Simulation summary

Q: What does r2SCAN+rVV10 give for monoclinic C26H39Cl2N2O4Sc (space group C2)?
A: The bulk over shear modulus is 2.27, the longitudinal sound speed is 3.65 km/s, the transverse sound speed is 1.93 km/s, the mean sound speed is 2.15 km/s, the Debye temperature is 312 K and the minimum lattice thermal conductivity is 0.99 W/(m K).

Task: estimate the r2SCAN meta-GGA result for orthorhombic ScMg2Cu (space group Cmcm) (remark: metallic, and in good metals electrons carry most of the heat).
Answer: bulk over shear modulus 2.10, longitudinal sound speed 5.43 km/s, transverse sound speed 2.93 km/s, mean sound speed 3.27 km/s, Debye temperature 361 K and minimum lattice thermal conductivity 0.86 W/(m K)

Q: What does r2SCAN+rVV10 give for zinc-blende GaSb (space group F-43m)?
A: The bulk over shear modulus is 1.60, the longitudinal sound speed is 4.28 km/s, the transverse sound speed is 2.50 km/s, the mean sound speed is 2.77 km/s, the Debye temperature is 270 K and the minimum lattice thermal conductivity is 0.55 W/(m K).
Measurements on it find a longitudinal speed of sound of 4.3 km/s, a transverse speed of sound of 2.52 km/s and a Debye temperature of 265 K (bulk value).

Q: What does r2SCAN meta-GGA give for Ho2Rh3Sn5 (space group Cmc21) (remark: metallic, and in good metals electrons carry most of the heat)?
A: The bulk over shear modulus is 2.49, the longitudinal sound speed is 4.18 km/s, the transverse sound speed is 2.14 km/s, the mean sound speed is 2.39 km/s, the Debye temperature is 259 K and the minimum lattice thermal conductivity is 0.62 W/(m K).

Q: What does r2SCAN+U give for AgMnF6 (space group P-1)?
A: The bulk over shear modulus is 1.96, the longitudinal sound speed is 3.57 km/s, the transverse sound speed is 1.97 km/s, the mean sound speed is 2.20 km/s, the Debye temperature is 280 K and the minimum lattice thermal conductivity is 0.77 W/(m K).

Q: What does r2SCAN meta-GGA give for Y2CS (space group R-3m)?
A: The bulk over shear modulus is 1.37, the longitudinal sound speed is 6.70 km/s, the transverse sound speed is 4.08 km/s, the mean sound speed is 4.51 km/s, the Debye temperature is 502 K and the minimum lattice thermal conductivity is 1.2 W/(m K).

Task: estimate the r2SCAN meta-GGA result for monoclinic Zr2TiNi3PdAs4 (space group Pm) (remark: metallic, and in good metals electrons carry most of the heat).
Answer: bulk over shear modulus 2.17, longitudinal sound speed 5.50 km/s, transverse sound speed 2.94 km/s, mean sound speed 3.28 km/s, Debye temperature 387 K and minimum lattice thermal conductivity 0.99 W/(m K)

Task: estimate the r2SCAN meta-GGA result for orthorhombic LaYNi2 (space group Amm2) (remark: metallic, and in good metals electrons carry most of the heat).
Answer: bulk over shear modulus 3.47, longitudinal sound speed 3.71 km/s, transverse sound speed 1.69 km/s, mean sound speed 1.91 km/s, Debye temperature 205 K and minimum lattice thermal conductivity 0.51 W/(m K)

Task: estimate the r2SCAN meta-GGA result for TiMnIrGe (space group F-43m).
Answer: bulk over shear modulus 2.03, longitudinal sound speed 5.88 km/s, transverse sound speed 3.21 km/s, mean sound speed 3.58 km/s, Debye temperature 450 K and minimum lattice thermal conductivity 1.2 W/(m K)

Q: What does r2SCAN meta-GGA give for triclinic Mg2Zn4Ga3 (space group P-1) (remark: metallic, and in good metals electrons carry most of the heat)?
A: The bulk over shear modulus is 4.22, the longitudinal sound speed is 3.97 km/s, the transverse sound speed is 1.69 km/s, the mean sound speed is 1.91 km/s, the Debye temperature is 221 K and the minimum lattice thermal conductivity is 0.62 W/(m K).

Task: estimate the r2SCAN meta-GGA result for LaMgNi (space group P-62m) (remark: metallic, and in good metals electrons carry most of the heat).
Answer: bulk over shear modulus 2.79, longitudinal sound speed 3.91 km/s, transverse sound speed 1.93 km/s, mean sound speed 2.16 km/s, Debye temperature 229 K and minimum lattice thermal conductivity 0.55 W/(m K)

Task: estimate the r2SCAN meta-GGA result for V6FeCo (space group Pm-3) (remark: metallic, and in good metals electrons carry most of the heat).
Answer: bulk over shear modulus 1.87, longitudinal sound speed 7.06 km/s, transverse sound speed 3.95 km/s, mean sound speed 4.39 km/s, Debye temperature 565 K and minimum lattice thermal conductivity 1.6 W/(m K)

Task: estimate the r2SCAN meta-GGA result for hexagonal LaRh3Si2 (space group P6/mmm) (remark: metallic, and in good metals electrons carry most of the heat).
Answer: bulk over shear modulus 1.79, longitudinal sound speed 6.09 km/s, transverse sound speed 3.44 km/s, mean sound speed 3.83 km/s, Debye temperature 447 K and minimum lattice thermal conductivity 1.1 W/(m K)
Measurements on LaRh3Si2 (orthorhombic ErRh3Si2 type, Imma) find a Debye temperature of 428 K (ceramic, calorimetric, low-temperature specific heat).

Q: What does r2SCAN meta-GGA give for MgCo6As2P2 (space group Amm2) (remark: metallic, and in good metals electrons carry most of the heat)?
A: The bulk over shear modulus is 2.00, the longitudinal sound speed is 6.32 km/s, the transverse sound speed is 3.46 km/s, the mean sound speed is 3.86 km/s, the Debye temperature is 503 K and the minimum lattice thermal conductivity is 1.4 W/(m K).

Q: What does r2SCAN+rVV10 give for TlCu(SO4)(OH) (space group P21/m)?
A: The bulk over shear modulus is 2.99, the longitudinal sound speed is 3.40 km/s, the transverse sound speed is 1.64 km/s, the mean sound speed is 1.84 km/s, the Debye temperature is 236 K and the minimum lattice thermal conductivity is 0.69 W/(m K).

Task: estimate the r2SCAN meta-GGA result for orthorhombic Sc2MnRh3 (space group Cmmm) (remark: metallic, and in good metals electrons carry most of the heat).
Answer: bulk over shear modulus 2.27, longitudinal sound speed 5.57 km/s, transverse sound speed 2.93 km/s, mean sound speed 3.28 km/s, Debye temperature 390 K and minimum lattice thermal conductivity 1.0 W/(m K)